Computed values

r2SCAN and r2SCAN+rVV10 predicts that 3R-tungsten disulfide in R3m (remark: signs depend on the cell's orientation) has an electro-optic coefficient r33 of 1.12 pm/V, an electro-optic coefficient r22 of 0.57 pm/V, an electro-optic coefficient r51 of 0.14 pm/V and an electro-optic coefficient r13 of 0.06 pm/V.
r2SCAN predicts that BiLaO3 in P21/c (remark: has imaginary modes) has a maximum imaginary frequency in the phonon spectrum (given as negative) of -20 cm⁻¹, a max. phonon frequency of 572 cm⁻¹ and a maximum longitudinal phonon frequency at the Gamma point of 572 cm⁻¹.
LDA gives titanium dioxide in P6222 a cell volume per atom of 19.2 Å³ per atom. In the lab, TiO2 (P42/mnm) shows a volume of 10.39 Å³/atom (diffraction).
r2SCAN+rVV10 predicts that double perovskite Ca2CoO6Te has a cell volume per atom of 11.6 Å³ per atom.
PBEsol+DMFT at 600 K with a fixed double counting predicts that Co6Fe in C2/m has a magnetic-ion contribution to the states at the poorer edge of the DMFT gap (0 if there is no gap or a wide band sets it) of 0.00 % and an average long-lived magnetic moment of the Fe atoms from DMFT of 2.30 μB.
r2SCAN gives Mo2Nb3Ta2 in R-3m a density ρ of 11.46 g/cc, an E_compound − E_competing phases of 11 meV atom⁻¹, an atomization energy per atom of 6.74 eV per atom and a N(EF) of 0.94 per eV per atom.
r2SCAN predicts that In2Nb2Ti in R-3m has a magnetic moment on the titanium atom of 0.37 μB and a magnetic moment on the niobium atom of 0.04 μB.
phonons alone in r2SCAN, at 300 K gives Sc3Zn3O in Fd-3m a conduction-electron mean free path at 300 K calculated with r2SCAN plus any correction for spin-orbit interaction of 3.6 nm and a phonon-limited electrical resistivity at 300 K of 109.41 uOhm cm.